Computed values

Crystal, Symmetry, System, lab value, Theory, Remark, Result
Ag(BF4)F, "P4/n, no. 85", -, -, DFT-r2SCAN, -, "electrons per atom (filled shells, Ag 4d) 9.3; band centre from the valence band top (filled shells, Ag 4d) -1.89 eV; electrons per atom (filled shells, B 2p) 0.8; band centre from the valence band top (filled shells, B 2p) -5.78 eV; electrons per atom (filled shells, F 2p) 5.6; band centre from the valence band top (filled shells, F 2p) -3.40 eV"
C17H40N8O10, "C2, no. 5", -, -, r2SCAN with spin–orbit coupling, -, valence spin splitting 0.00 meV; conduction spin splitting 0.00 meV
strontium manganite, "P63mc, no. 186", -, -, r2SCAN+U, -, mean Bader charge (Sr) 1.67 e; mean Bader charge (Mn) 1.91 e; mean Bader charge (O) -1.19 e
P63/mmc Ru (0001) contact on Cmme Pb2OClF (001), -, -, -, r2SCAN+rVV10 with HSE06 band edges, this method failed a lab check: a barrier's change between two metals on one substrate, electron barrier 0.921 eV; hole barrier 2.42 eV
La2CoSnO6, C2/m, -, -, r2SCAN+U, -, quadrupole coupling size (Co) 98.3 MHz; highest NQR line (Co) 20.5 MHz; field gradient Vzz (Sn) -2.03 ×10²¹ V/m²; field gradient's asymmetry (Sn) 0.66
CuMnIrO6, "C2/c, no. 15", -, -, r2SCAN+U, -, distance to the next valence band of its spin 0.00 eV
LiInI2, "Pnma, no. 62", -, -, r2SCAN+rVV10, -, energy above hull 46 meV/atom; cohesive energy 2.69 eV/atom; density 4.41 g/cm³; formation energy with spin-orbit coupling -0.882 eV/atom
Ge3As2P, "C2/m, no. 12", -, -, r2SCAN+rVV10, -, volume 23 Å³/atom
NaMgF3, Pnma, holes, -, HSE06 with spin–orbit coupling, "The holes are so heavy that they may hop rather than move in bands, which the calculation assumes", highest power factor over relaxation time (300 K) 16 ×10¹⁰ W/(m K² s); highest power factor over relaxation time (600 K) 16 ×10¹⁰ W/(m K² s); highest power factor over relaxation time (900 K) 16 ×10¹⁰ W/(m K² s)
NiTiTaO6, "P42nm, no. 102", -, -, r2SCAN+U, -, Curie Weiss temperature 9.0 K
TiMoRh6, "P4/mmm, no. 123", -, -, DFT-r2SCAN, -, interband ε2 (0.5 eV) 28; interband ε2 (0.75 eV) 43; interband ε2 (1 eV) 69; interband ε2 (1.25 eV) 66; interband ε2 (1.5 eV) 62; interband ε2 (2 eV) 53
La3MnInS7, P63, -, -, DFT-r2SCAN, -, mean phonon frequency (La) 102 cm-1; mean phonon frequency (Mn) 137 cm-1; mean phonon frequency (In) 130 cm-1; mean phonon frequency (S) 220 cm-1
hcp Mg, P63/mmc, -, volume = 23.24 Å³/atom (diffraction), HSEsol, -, volume 23 Å³/atom
La4310, "I4/mmm, no. 139", -, "La4Ni3O10 (monoclinic trilayer Ruddlesden-Popper, P21/c): bulk modulus = 188 GPa (powder, 300 K, high-pressure synchrotron XRD)", r2SCAN+U, -, bulk modulus 178 GPa
Sc2CoZn, "Cmcm, no. 63", -, -, DFT-r2SCAN, -, magnetisation 0.089 T; spin polarisation at Fermi level 18 %
LaZrTa3O11, C2, -, -, DFT-r2SCAN, -, "electrons per atom (filled shells, La 5d) 1.0; band centre from the valence band top (filled shells, La 5d) -2.93 eV; electrons per atom (filled shells, La 4f) 0.2; band centre from the valence band top (filled shells, La 4f) -1.85 eV; electrons per atom (filled shells, Zr 4d) 1.7; band centre from the valence band top (filled shells, Zr 4d) -3.25 eV"
strontium magnesium tungstate, "Fm-3m, no. 225", -, -, DFT-r2SCAN, -, bulk over shear modulus 1.56; longitudinal sound speed 6.48 km/s; transverse sound speed 3.81 km/s; mean sound speed 4.23 km/s; Debye temperature 544 K; minimum lattice thermal conductivity 1.5 W/(m K)
Nb2VW3, "P4/mmm, no. 123", -, -, MACE-MPA-0 (machine-learned potential), -, elastic constant C44 54.40 GPa; Poisson's ratio (Hill average) 0.367; longitudinal speed of sound in a polycrystal 5.323 km/s; transverse speed of sound in a polycrystal 2.441 km/s; elastic Debye temperature 322.8 K
defect chalcopyrite zinc aluminum telluride, -, -, -, DFT-HSE06, -, calculated band gap 2.5 eV
CaNi(SeO4)2, "R-3, no. 148", -, -, r2SCAN+U, -, field gradient Vzz (Ca) 0.116 ×10²¹ V/m²; field gradient's asymmetry (Ca) 0.00; quadrupole coupling size (Ca) 0.115 MHz; highest NQR line (Ca) 0.025 MHz; field gradient Vzz (Ni) -0.69 ×10²¹ V/m²; field gradient's asymmetry (Ni) 0.00
Y3Rh3In2, "P63/mcm, no. 193", -, -, DFT-PBEsol, -, density of states within about 0.4 eV of the Fermi level 0.657 states/eV per atom
orthorhombic MgGeN2, Pna21, "Se substituting for Mg, 1 in 8", "MgGeN2 (Pna21): band gap = 4.28 eV (film, optical transmittance)", rSCAN, -, calculated widest gap near the Fermi level 1.972 eV; calculated gap between filled and empty levels 1.972 eV
Y4NiRh2Pd, R-3m, spin-orbit: if heavy, -, DFT-r2SCAN, -, "resistivity at 300 K of a square wire 8 nm wide in r2SCAN, with any correction for spin-orbit coupling 23.4 μΩ cm"
Fe4PtNi, -, "thin film exposing the (110) face, roughly 8 angstroms thick, using the ordered phase's crystallographic axes, outermost iron atoms replaced by ruthenium", -, DFT-r2SCAN, -, net moment 1.3 μB/atom
SrCa2S3, Immm, -, -, r2SCAN shifted to the HSE06 gap, -, refractive index at long wavelengths 2.10; electronic permittivity 4.43; refractive index at 589 nm 2.18; birefringence at long wavelengths 0.002; birefringence at 589 nm 0.003; Abbe number 19
Lu2O2(O2), "C2/m, no. 12", -, -, DFT-r2SCAN, -, bulk modulus 174 GPa
Ca3Pt4Ge4, Immm, -, -, DFT-r2SCAN, -, wavelength (dip in reflectance) 410 nm; reflectance (dip in reflectance) 40 %
SrAg2SiTe4, I222, -, -, r2SCAN+rVV10, -, nearest neighbours (Si–Te) 2.52 Å; nearest neighbours (Ag–Te) 2.75 Å; nearest neighbours (Sr–Te) 3.49 Å
C10H12AgAsF6N4, "C2/c, no. 15", -, -, r2SCAN+rVV10, -, mean electron mass 3.80 m_e
Ge0.104Sn0.896Se, Pnma, random alloy, -, DFT-HSE06, -, calculated band gap with spin-orbit coupling 1.05 eV; calculated least direct gap 1.38 eV; calculated gap bowing 0.15 eV
Y2Ni2O7, Fd-3m, -, -, r2SCAN+U and r2SCAN, -, strongest Raman line 633 cm-1; strongest Raman line percent of area 39; strongest Raman line efficiency 3900 ×10⁻⁹ per cm per sr; total Raman efficiency 9900 ×10⁻⁹ per cm per sr; mean electronic permittivity 10.54
Cs2Ac2NpSe6, "C2/m, no. 12", -, -, r2SCAN+rVV10, -, largest spin moment within a sphere 3.07 μB